Crystal  Space group  Case  measured  Method  Remark  Result
monoclinic Al2SrO4  -  -  -  Boltzmann equation in r2SCAN  -  relative coherence contribution to the lattice thermal conductivity at room temperature (BTE, r2SCAN) 20.46 %; lattice thermal conductivity anisotropy κ_max/κ_min at room temperature (r2SCAN) 1.15; lowest directional κL at room temperature (r2SCAN) 2.51 W/(m·K); r2SCAN average phonon linewidth-to-frequency ratio at room temperature 2.3 %; mean κ_lat at room temperature obtained by solving the phonon Boltzmann equation with r2SCAN force constants 2.73 W/(m·K)
Ca2SrBaP2O  #107  -  -  DFT-r2SCAN  -  Debye temperature from elastic constants 368.9 K
Bi2Sr6SbN  #14  -  -  r2SCAN+rVV10  -  Sb quadrupolar coupling constant CQ (absolute value) 85.2 MHz; highest NQR transition frequency for Sb 23.1 MHz; electric field gradient Vzz at N -0.84 ×10²¹ V/m²; asymmetry parameter of the electric field gradient at N 0.98; N quadrupolar coupling constant CQ (absolute value) 0.414 MHz; highest NQR transition frequency for N 0.412 MHz
Fe3YSi2  #191  -  -  DFT-r2SCAN  -  formation energy -0.46 eV per atom
GaNb4S8  #216  at 8 GPa  GaNb4S8 (F-43m) at ambient pressure: volume = 19.14 Å³/atom (293 K, diffraction)  MACE-MPA-0 (machine-learned potential)  -  V/N 18.2 Å³ per atom
SiAlBZrOx glass (Si:Al:B:Zr = 63:16:14:7)  -  -  -  r2SCAN+rVV10  a learned potential made the glass  longitudinal sound speed cL 5.24 km s⁻¹; shear sound velocity 3.08 km s⁻¹
Mg23Ce6Ge  #225  -  -  DFT-r2SCAN  -  average Bader charge of Ce 1.09 e; average Bader charge of Mg -0.20 e; average Bader charge of Ge -1.89 e
Ga3AuLa3Ge2  #189  -  -  DFT-r2SCAN  -  ε1 at 633 nm 1.6; ε″(633 nm) 28
zircon-type CrYO4  -  -  -  DFT-PBEsol  -  net spin moment 0.17 Bohr magnetons per atom
Ca6TiO8  Fm-3m  -  -  DFT-r2SCAN  -  modulus of rigidity 77.8 GPa; E-modulus 190 GPa; Poisson's ratio ν 0.22; ρ 3.31 g/cm3; bulk modulus under hydrostatic loading 115 GPa; A^U 0.01
MnLaF5  #15  -  -  r2SCAN+U shifted to the HSE06 gap  -  direct absorption edge (α = 1 μm⁻¹) 5.60 eV; theoretical energy difference ΔE (absorption onset minus band gap) 0.16 eV; direct absorption edge (α = 10 μm⁻¹) 5.92 eV; α at 589 nm (direct transitions only) 0.00 per μm; limiting efficiency of a 0.5-micrometre-thick solar cell based on the direct absorption spectrum 0.0 %
AlZr3C2 MAX phase  -  -  -  DFT-r2SCAN  -  modulus of rigidity 112 GPa; E-modulus 270 GPa
Ge4SeTe3  #6  neutral v_Te (site 2 of 2), 32-atom cell, from the pure elements  -  DFT-HSE06  doubtful: it includes the strain energy of another functional's geometry  formation energy E_f 2.00 eV
Y3Mg4Ni4  Immm  -  -  DFT-r2SCAN  -  product of resistivity and electron mean free path along the least favourable axis 26.0 ×10⁻¹⁶ Ω m²
CdAgNaSiTe4  #82  -  -  DFT-r2SCAN  -  minimum optical phonon frequency ω_min at the Γ point (imaginary modes negative) 20.99 cm⁻¹
Zn2Pt3Hf  #164  -  -  DFT-r2SCAN  -  imaginary dielectric function ε2 (interband only) at 3 eV 9.4; imaginary dielectric function ε2 (interband only) at 5 eV 9.7
InPtLu  #189  -  -  DFT-r2SCAN  -  Drude plasma energy ħΩ_p 4.11 eV; rms electron group velocity at EF 4.47 ×10⁵ m/s; interconnect figure of merit ρλ 15.1 ×10⁻¹⁶ Ω m²; smallest intraband plasma frequency 3.31 eV; maximum plasma energy ħω_p 5.36 eV; product of resistivity and electron mean free path along the most favourable axis 9.15 ×10⁻¹⁶ Ω m²
KTa(BO3)2  R-3c  no spin  -  DFT-r2SCAN  -  V/N 12.6 Å³ per atom
Ca2Pt4GeSb3  P-4m2  -  -  DFT-r2SCAN  -  intensity reflection coefficient at 450 nm 36 %; intensity reflection coefficient at 550 nm 48 %; intensity reflection coefficient at 633 nm 55 %; intensity reflection coefficient at 650 nm 56 %
HfY2MgO6  #148  -  -  DFT-HSE06  -  theoretical bandgap 6.07 eV
Cu2CdGeTe3S  Cm  -  -  DFT-HSE06  -  theoretical bandgap 0.73 eV
Y2C3N6  #167  electron carriers  -  HSE06 with spin–orbit coupling  -  Seebeck coefficient S at T = 900 K and doping concentration 1e+18 cm⁻³ -797 uV/K; Seebeck coefficient S at T = 900 K and doping concentration 1e+19 cm⁻³ -599 uV/K; Seebeck coefficient S at T = 900 K and doping concentration 1e+20 cm⁻³ -401 uV/K; Seebeck coefficient S at T = 900 K and doping concentration 1e+21 cm⁻³ -205 uV/K
ZnAu3La2Si4  #115  -  -  DFT-r2SCAN  -  second-order elastic constant C11 162 GPa; second-order elastic constant C12 74.0 GPa; second-order elastic constant C13 89.8 GPa; second-order elastic constant C33 159 GPa; second-order elastic constant C44 46.3 GPa; second-order elastic constant C66 47.3 GPa
PtRuNiTa  #47  -  -  DFT-r2SCAN  -  Ni quadrupolar coupling constant CQ (absolute value) 9.20 MHz; highest NQR transition frequency for Ni 5.13 MHz; electric field gradient Vzz at Ru -5.95 ×10²¹ V/m²; asymmetry parameter of the electric field gradient at Ru 0.91; Ru quadrupolar coupling constant CQ (absolute value) 66.1 MHz; highest NQR transition frequency for Ru 17.8 MHz